Computed values

crystal	symmetry	system	theory	theoretical electronic band gap [eV]	experimental value
In₆SiS	P6̄m2, hexagonal	-	DFT-PBEsol	0.00	-
zinc-blende ZnS	-	+2% equibiaxial strain in (001)	PBE+D2	2.06	unstrained ZnS (β, F-43m): band gap 3.6 eV (0 K)
hexagonal MnNiGe	P63/mmc	+3% uniaxial strain along [1-100]	DFT-PBE	0.00	-
monoclinic ZrO₂	-	at 3 gigapascals	HSE06@PBE	5.68	ZrO2 (P21/c) at ambient pressure: band gap 5.5 eV
NaSrNi₂N₂	Pmmm, orthorhombic	-	r2SCAN+rVV10	0.00	-
Zr4Nb5MoAl2	Amm2	-	DFT (r2SCAN)	0.00	-
Li2TaNbO6	C2	-	HSE06@PBE	5.69	-
Mn₃B₁₀	C2/m, monoclinic	-	DFT (r2SCAN)	0.00	-
LaThTeBr5	Pm	-	hybrid DFT (HSE06)	2.85	-
RbAc₂CuTeSe₃	Cmcm, orthorhombic	-	hybrid DFT (HSE06)	2.22	-
Ga₂AlN₃	I4̄m2, tetragonal	-	hybrid DFT (HSE06)	3.77	Ga2AlN3 (alloy, P63mc): band gap 4.09 eV (film, photoluminescence peak)
Pb₂HfSnO₆	P4/mmm, tetragonal	-	DFT-PBEsol	2.23	-
PdB	Pnma, orthorhombic	at the lattice parameters of CoB	WC	0.00	-
ordered Mg₀.₅Zn₀.₅O	P3m1, trigonal	-	DFT-PBEsol	1.73	Mg0.5Zn0.5O (alloy, P63mc): band gap 4.5 eV (film)
ZrCuSiAs-type LaZnAsO	-	-	hybrid DFT (HSE06)	1.29	band gap 1.5 eV (tetragonal ZrCuSiAs-type, quoted from earlier work)
Li₂SnGeS₄	I4̄2m, tetragonal	-	hybrid DFT (HSE06)	2.36	-
Ca₂Ir₃Ga	R3̄m, rhombohedral	-	DFT (r2SCAN)	0.00	-
COS	R3m, rhombohedral	-	hybrid DFT (HSE06)	6.10	-
Rb2Ca2AsSb	P4mm	+1.5% biaxial strain in the (001) plane	DFT (LDA)	1.45	-
Ag₃PS₄	Pmn2₁, orthorhombic	-	r2SCANh	2.20	optical gap 2.43 eV (at room temperature, by diffuse reflectance)
α-CsPbI₃	-	-	hybrid DFT (HSE06)	1.76	-
Cu₃HfTe₃I	R3m, rhombohedral	-	r2SCAN+rVV10	1.40	-
KAs₄O₆Br	P6/mmm, hexagonal	at the lattice parameters of KAs₄O₆Cl	HSE06@PBE	4.03	-
fluorite CdF₂	-	-	GW (G0W0@PBE)	5.47	band gap 8.0 eV (approximate)